With PBEsol+D3, we obtain for substitutional beryllium on the copper site in stannite-type CdCu2SiTe4 (site fraction 1/8) a theoretical largest eigenvalue gap in the neighborhood of the Fermi level of 0.260 eV and a theoretical E_LUMO − E_HOMO of 0.000 eV.
With evGW0@r2SCAN, we obtain for substitutional gallium on the aluminum site (site 3 of 3) in Al6N8SnZn in No. 111 (site fraction 1/12) a theoretical largest eigenvalue gap in the neighborhood of the Fermi level of 3.573 eV and a theoretical E_LUMO − E_HOMO of 3.573 eV.
Calculations on a neutral As vacancy in monazite-type LaAsO4 in P21/c (24-atom cell) with r2SCAN (remark: doubtful) yield a theoretical largest eigenvalue gap in the neighborhood of the Fermi level of 2.875 eV.
With HSE06, we obtain for substitutional zinc on the aluminum site in AlO4W in No. 12 (dopant: Zn, 16.7%) a theoretical largest eigenvalue gap in the neighborhood of the Fermi level of 1.659 eV, a theoretical E_LUMO − E_HOMO of 1.659 eV, a total spin moment per cell of 1 Bohr magnetons and a largest single-site spin moment (m_max) of 0.413 Bohr magnetons.
Calculations on potassium metaplumbate in No. 36 with HISS yield a theoretical largest eigenvalue gap in the neighborhood of the Fermi level of 3.377 eV and a theoretical E_LUMO − E_HOMO of 3.377 eV.
Calculations on Cu substituting for Hg in MgHgZn2S4 in I-42m (1 in 4) with DD-PBE0 yield a theoretical largest eigenvalue gap in the neighborhood of the Fermi level of 2.061 eV, a theoretical E_LUMO − E_HOMO of 0.000 eV and a largest single-site spin moment (m_max) of 0.352 Bohr magnetons.
With r2SCAN+rVV10, we obtain for substitutional phosphorus on the oxygen site (3-fold site) in fergusonite yttrium orthoniobate in No. 15 (site fraction 1/16) (remark: doubtful) a theoretical largest eigenvalue gap in the neighborhood of the Fermi level of 0.913 eV. As measured, undoped YNbO4 (monoclinic fergusonite, C2/c) has a band gap of 4.56 eV (powder, 300 K, diffuse reflectance).
With r2SCAN, we obtain for AsGa4P2Sb in No. 6 a theoretical largest eigenvalue gap in the neighborhood of the Fermi level of 0.317 eV and a theoretical E_LUMO − E_HOMO of 0.317 eV.
Calculations on neutral hydrogen at an interstitial site in dialuminum triselenide in No. 156 (cell size N_atoms = 45) with rVV10 yield a theoretical largest eigenvalue gap in the neighborhood of the Fermi level of 1.428 eV and a theoretical E_LUMO − E_HOMO of 0.000 eV. In experiments on undoped Al2Se3 (wurtzite, P63mc), the band gap is 3.1 eV (298 K).
With HSE06, we obtain for substitutional platinum on the nickel site in nickelous oxalate in No. 14 (site fraction 1/4) (remark: not the ground state) a theoretical largest eigenvalue gap in the neighborhood of the Fermi level of 2.702 eV, a theoretical E_LUMO − E_HOMO of 2.702 eV, a total spin moment per cell of 6 Bohr magnetons and a largest single-site spin moment (m_max) of 1.756 Bohr magnetons.
Calculations on P substituting for S in BaAl2S2Se2 in Cccm (1 in 8) with mBEEF yield a theoretical largest eigenvalue gap in the neighborhood of the Fermi level of 2.360 eV and a theoretical E_LUMO − E_HOMO of 0.873 eV.
With HSE06, we obtain for S substituting for Se (next to 3 Be and 1 Mg) in MgBe2Se3 in Cc (16.7% S) a theoretical largest eigenvalue gap in the neighborhood of the Fermi level of 3.489 eV and a theoretical E_LUMO − E_HOMO of 3.489 eV.
Calculations on substitutional chromium on the molybdenum site in MoTe6W2 in No. 187 (site fraction 1/4) with HSE06 yield a theoretical largest eigenvalue gap in the neighborhood of the Fermi level of 0.935 eV and a theoretical E_LUMO − E_HOMO of 0.935 eV.
Calculations on substitutional gold on the magnesium site in AsMg2P3Sn2 in No. 5 (site fraction 1/12) with optB88-vdW yield a theoretical largest eigenvalue gap in the neighborhood of the Fermi level of 0.676 eV and a theoretical E_LUMO − E_HOMO of 0.000 eV.
With r2SCAN, we obtain for neutral oxygen at an interstitial site in Mg3S5Te3Zn5 in No. 156 (cell size N_atoms = 48) (remark: doubtful) a theoretical largest eigenvalue gap in the neighborhood of the Fermi level of 0.547 eV.
With r2SCAN, we obtain for substitutional arsenic on the sulfur site (site 2 of 2) in sodium orthothioborate in No. 15 (site fraction 1/12) (remark: doubtful) a theoretical largest eigenvalue gap in the neighborhood of the Fermi level of 1.054 eV.
With r2SCAN, we obtain for HgSe3Te3Zn5 in No. 8 a theoretical largest eigenvalue gap in the neighborhood of the Fermi level of 0.960 eV and a theoretical E_LUMO − E_HOMO of 0.960 eV.
Calculations on Mg substituting for Ca (6-fold site) in Ca4PdO6 in R-3c (1 in 16) with GW (G0W0 from r2SCAN) yield a theoretical largest eigenvalue gap in the neighborhood of the Fermi level of 3.976 eV and a theoretical E_LUMO − E_HOMO of 3.976 eV.
With HSE06, we obtain for substitutional iron on the selenium site in strontium selenite in No. 62 (site fraction 1/8) a theoretical largest eigenvalue gap in the neighborhood of the Fermi level of 2.535 eV, a theoretical E_LUMO − E_HOMO of 2.535 eV, a total spin moment per cell of 4 Bohr magnetons and a largest single-site spin moment (m_max) of 3.068 Bohr magnetons.
With OFR2, we obtain for a neutral vacancy on the phosphorus sublattice (site 2 of 6) in Al2GaIn3P6 in No. 8 (cell size N_atoms = 36) a theoretical largest eigenvalue gap in the neighborhood of the Fermi level of 0.796 eV and a theoretical E_LUMO − E_HOMO of 0.000 eV.
Calculations on a neutral antimony-on-arsenic antisite (site 3 of 4) in Al3As2Sb in No. 6 (cell size N_atoms = 48) with r2SCANh yield a theoretical largest eigenvalue gap in the neighborhood of the Fermi level of 1.695 eV and a theoretical E_LUMO − E_HOMO of 1.695 eV.
With revPBE0, we obtain for a neutral vacancy on the zirconium sublattice in S3Tl2Zr in No. 11 (cell size N_atoms = 24) a theoretical largest eigenvalue gap in the neighborhood of the Fermi level of 1.644 eV and a theoretical E_LUMO − E_HOMO of 1.644 eV.
With HSE06, we obtain for substitutional sulfur on the oxygen site (next to 4 Ba and 2 Sr) in Ba3O4Sr in No. 65 (dopant: S, 6.25%) a theoretical largest eigenvalue gap in the neighborhood of the Fermi level of 3.426 eV and a theoretical E_LUMO − E_HOMO of 3.426 eV.
With r2SCAN+D3(BJ), we obtain for Lu substituting for Hf in HfZr2S4Se2 in P3m1 (1 in 4) a theoretical largest eigenvalue gap in the neighborhood of the Fermi level of 0.506 eV and a theoretical E_LUMO − E_HOMO of 0.000 eV.
Calculations on CdSTe2Zn2 in No. 156 with revM06 yield a theoretical largest eigenvalue gap in the neighborhood of the Fermi level of 3.068 eV and a theoretical E_LUMO − E_HOMO of 3.068 eV.
With r2SCAN0, we obtain for substitutional gadolinium on the indium site in zinc-blende indium monoantimonide in No. 216 (dopant: Gd, 12.5%) a theoretical largest eigenvalue gap in the neighborhood of the Fermi level of 1.442 eV, a theoretical E_LUMO − E_HOMO of 1.442 eV, a total spin moment per cell of 7 Bohr magnetons and a largest single-site spin moment (m_max) of 7.131 Bohr magnetons. When undoped InSb (sphalerite, F-43m) is measured, the band gap is 0.18 eV (at Γ).
With mTASK, we obtain for a neutral Na-on-Rb antisite in CsRbNa2Se2 in P4mm (24-atom cell) a theoretical largest eigenvalue gap in the neighborhood of the Fermi level of 5.393 eV and a theoretical E_LUMO − E_HOMO of 5.393 eV.
Calculations on substitutional zirconium on the hafnium site in beta-hafnium molybdate in No. 15 (site fraction 1/4) with LDA yield a theoretical largest eigenvalue gap in the neighborhood of the Fermi level of 2.821 eV and a theoretical E_LUMO − E_HOMO of 2.821 eV.
Calculations on a neutral vacancy on the potassium sublattice (site 1 of 2) in CdK2O4Pb in No. 10 (cell size N_atoms = 32) with HSE06 yield a theoretical largest eigenvalue gap in the neighborhood of the Fermi level of 1.357 eV, a theoretical E_LUMO − E_HOMO of 0.428 eV, a total spin moment per cell of 1 Bohr magnetons and a largest single-site spin moment (m_max) of 0.204 Bohr magnetons.
Calculations on substitutional tellurium on the tin site in rutile tin(IV) oxide in No. 136 (site fraction 1/8) with DD-r2SCANH yield a theoretical largest eigenvalue gap in the neighborhood of the Fermi level of 2.683 eV and a theoretical E_LUMO − E_HOMO of 2.683 eV. Measurements on undoped SnO2 (P42/mnm) find a band gap of 3.6 eV (bulk).
With r2SCAN, we obtain for P substituting for O in Cs2RbOCl in Cmcm (1 in 6) a theoretical largest eigenvalue gap in the neighborhood of the Fermi level of 0.771 eV and a theoretical E_LUMO − E_HOMO of 0.771 eV.
With r2SCAN, we obtain for substitutional silver on the germanium site in LiNbO3-type zinc metagermanate in No. 161 (site fraction 1/8) a theoretical largest eigenvalue gap in the neighborhood of the Fermi level of 1.438 eV and a theoretical E_LUMO − E_HOMO of 0.000 eV.